Calculated properties

At the HSE06 level, CuGaTeS (space group Cc, #9) shows a calculated smallest valence-to-conduction band separation at the same k-point of 1.63 eV. According to r²SCAN, ZnSe2O5 (space group C2/c, #15) has an electron Fröhlich coupling constant of 3.77, a polaron binding energy E_pol (electron) of 188 meV, a polaronic electron mass of 3.8 mₑ, a Fröhlich coupling constant α for holes of 4.25, a polaron binding energy for holes of 219 meV and a hole polaron effective mass of 5.7 mₑ. At the r²SCAN level, Sc5Sb2As2 (space group Cmce) shows a Sb atomic magnetic moment μ(Sb) of -0.04 Bohr magnetons and an As atomic magnetic moment μ(As) of -0.04 Bohr magnetons. According to r2SCAN+U, Tutton salt Tl2Co(SeO4)2·6H2O has a formation energy relative to the convex hull of 0.0 meV per atom, a mass density of 4.01 g/cm^3 and a formation enthalpy with spin-orbit coupling of -1.058 eV atom⁻¹. According to r²SCAN, CaY6S8 (space group Fm-3m) has an interband part of Im ε(ω) at a photon energy of 0.5 eV of 1.6, an interband part of Im ε(ω) at a photon energy of 0.75 eV of 0.67, an interband part of Im ε(ω) at a photon energy of 1 eV of 0.61, an interband part of Im ε(ω) at a photon energy of 1.25 eV of 3.6, an interband part of Im ε(ω) at a photon energy of 1.5 eV of 3.2 and an interband part of Im ε(ω) at a photon energy of 2 eV of 0.89. According to HSE06, TaW2N3 (space group P4/mmm, #123) (remark: without LO-TO splitting) has a highest Γ-point phonon frequency of 667 cm⁻¹. At the HSE06 level, the O_i–F_i pair in diamond-cubic Ge shows a binding energy (Fermi level at the valence band maximum, positive if bound) of 0.56 eV, a binding energy (Fermi level in the middle of the gap, positive if bound) of 0.43 eV, a binding energy (Fermi level at the conduction band minimum, positive if bound) of 0.43 eV and a binding energy (neutral pair from neutral constituents, positive if bound) of 0.43 eV. At the r²SCAN level, LiRu2Ga3 (space group Cmmm) shows an unscreened Drude ħω_p of 4.51 eV, a lowest of the three principal unscreened plasma energies of 3.72 eV, a lowest-energy plasmon of 19.11 eV, a solar absorptance αs (opaque) of 50 %, a visible light transmittance of a 10 nm film of 28 % and a hyperbolic bandwidth of 0.00 eV. At the r2SCAN+rVV10 level, K2US3 (space group C2/m) shows a degree of transport spin polarisation of 100 %. At the r²SCAN level, V5MoFe4 (space group P4/mmm, #123) shows a G of 86.9 GPa, a Young's modulus (Y) of 215 GPa, a Poisson's coefficient ν of 0.24, a mass density of 7.28 g/cm^3, a bulk modulus of elasticity of 136 GPa and an A^U of 0.11. At the r2SCAN+rVV10 level, amorphous indium gallium tin oxide (In0.63Ga0.29Sn0.08O1.54) (remark: a learned potential made the glass) shows an average Z*(Ga) of 2.98 e, an average Z*(In) of 3.26 e, an average Z*(O) of -2.11 e and an average Z*(Sn) of 3.98 e. At the rev-vdW-DF2 level, B2 RhAl (space group Pm-3m, #221) (biaxially strained by -3% in the (110) plane, cell otherwise fixed) shows a softest optical mode frequency at q = 0 (negative if unstable) of 289.0 cm⁻¹. According to r²SCAN, the (001) facet of YScAl2 (space group P4/mmm, #123) (terminated by Al over Sc and, on the other side, terminated by Y over Al) has a mean E_surf of 1.42 J/m² and a half the trace of the mean surface stress tensor (tensile positive) of 1.2 N/m. At the WC level, MnRhTe (space group F-43m) shows a magnetization M of 1.34 μ_B/atom. At the r²SCAN level, Hf2Mn7 (space group C2/m, #12) shows a ħω_p of 1.65 eV, an rms Fermi velocity ⟨v_F²⟩^(1/2) of 1.33 ×10⁵ m/s, a figure of merit ρ0λ of 27.3 ×10⁻¹⁶ Ω m², a lowest free-carrier plasma energy of 1.29 eV, a maximum plasma frequency of 1.94 eV and a resistivity × MFP along the best axis of 19.7 ×10⁻¹⁶ Ω m². At the r2SCAN+rVV10 with HSE06 band edges level, the point defect v_Te in Ba2GeTe2Se2 (space group P2_1/m, #11) (site 2e, (x, y, z) = (0.61, 0.25, 0.91), μ limit with the lowest defect E_form) (remark: further charges may be stable) shows a formation energy with the Fermi level at midgap of 1.03 eV. According to r²SCAN, MgIr7 (space group Fm-3m) has a bulk modulus B of 323 GPa. At the r2SCAN+rVV10 level, K3InBr6 (space group P21/c) shows a cell volume per atom of 33.4 Å^3/atom. At the DD-RSH-CAM level, the point defect Y_Rb in RbYS2 (space group R-3m, #166) (remark: further charges may be stable) shows a double donor level (+2/+1) above Ev of 3.38 eV and a double donor level (+2/+1) below Ec of 0.69 eV. At the r²SCAN level, 4H-SnS2 (space group P63mc) shows a NLO coefficient d_powder of 9.35 pm/V, a maximum SHG coefficient d for parallel pump and harmonic polarizations of 11.1 pm/V and a Miller's rule coefficient Δ of 0.052 pm/V. At the r²SCAN level, V2Ru3Pd3 (space group Pmmm, #47) shows a R at λ = 450 nm of 73 %, a R at λ = 550 nm of 72 %, a R at λ = 633 nm of 72 % and a R at λ = 650 nm of 72 %. According to r²SCAN, AgZnAlF6 (space group P-31c, #163) (at T = 300 K) has a v_median of heat carriers along the axis of smallest κ of 1.3 km/s and a median relaxation time of heat-carrying phonons along the lowest-κ direction of 3.8 ps. At the HSE06 level, Ag3PdF6 (space group Fmmm, #69) shows a calculated smallest valence-to-conduction band separation at the same k-point of 1.84 eV. In the lab, Cd0.25Zn0.75O (alloy, P63mc) shows a band gap of 2.46 eV (film, near-band-edge luminescence). According to r²SCAN, the point defect Ga_Zn (site 2 of 3) in ordered Cd0.25Zn0.75O (space group Pm, #6) (site fraction 1/12) has a calculated largest energy gap near the Fermi level of 0.720 eV and a calculated energy gap between occupied and unoccupied states of 0.000 eV.